First-principles data

r2SCAN predicts that tetragonal PtAgCu2 (space group I-4m2, #119) has a lowest zone-center optical phonon frequency (negative if imaginary) of 128.2 cm^-1.
Experimentally, LaCI (C2/m) has a band gap of 0 eV (a metal, no gap). HSE06+D3 predicts that monoclinic LaCI (space group C2/m, #12) has a calculated band gap Eg of 0.00 eV.
When LuBi (Fm-3m) is measured, the band gap is 0 eV (metallic, no gap). HSE06 gives rock-salt LuBi a calculated band gap Eg of 0.00 eV.
r²SCAN with independent particles and HSE06's gap, at long wavelengths predicts that triclinic Hg3Ge3Si5O17 (space group P1, #1) has an independent-particle birefringence Δn in the long-wavelength limit of 0.318 and a long-wavelength refractive index (IPA) of 1.70.
r2SCAN gives monoclinic Ca(OH)Cl·5H2O (space group C2, #5) a volume of 8.2 A^3/atom.
PBE+D3(BJ) predicts that demicheleite-(Br) (BiSBr) (space group Pnma) (-4.5% biaxial strain in the (100) plane, other dimensions held) has a static relative permittivity of 28.6.
PBE predicts that monoclinic Na2V3O6 (space group C2/m, #12) has a volume of 10.9 A^3/atom.
r2SCAN gives monoclinic Y2Co2H9 (space group C2/m, #12) a maximum magnetic moment on an individual atom of 0.93 μB, a Js of 0.00 T, an absolute value of the spin polarization at EF of 0.0 % and an energy gain of the FM state over the most stable alternative spin configuration of -52 meV per magnetic atom.
r2SCAN predicts that rhombohedral MoPo3O9 (space group R-3, #148) has a high-frequency dielectric constant ε∞ of 6.57.
PBEsol predicts that NbRu2Al (space group Fm-3m) (at 6 GPa) has a νH of 0.291, a polycrystalline longitudinal sound velocity of 6.915 km/s, a vt (polycrystal) of 3.753 km/s and a Debye characteristic temperature from elastic data of 517.0 K.
r2SCAN predicts that monoclinic Na2LiYF6 (space group P2_1/c, #14) has a crystal density of 3.33 g/cm³ and a cohesive energy Ec of 4.86 eV atom⁻¹.
r2SCAN gives tetragonal LiRuGe (space group P4/nmm, #129) a calculated band gap Eg of 0.00 eV.
PBE predicts that orthorhombic Er3Pd4Sn4 (space group Immm, #71) has an E_f of -0.79 eV atom⁻¹.
r²SCAN+U+rVV10 fit to orders, mean field predicts that PdV2Br6 (space group P-31m) (transition: Néel) has a mean-field Néel temperature T_N from energy mapping of 260 K.
r2SCAN predicts that hexagonal Li2IrSi3 (space group P6_3/mmc, #194) has a compression modulus of 123 GPa.
r²SCAN+rVV10 gives monoclinic CsAuS3 (space group C2/c, #15) a volume of 28.1 A^3/atom.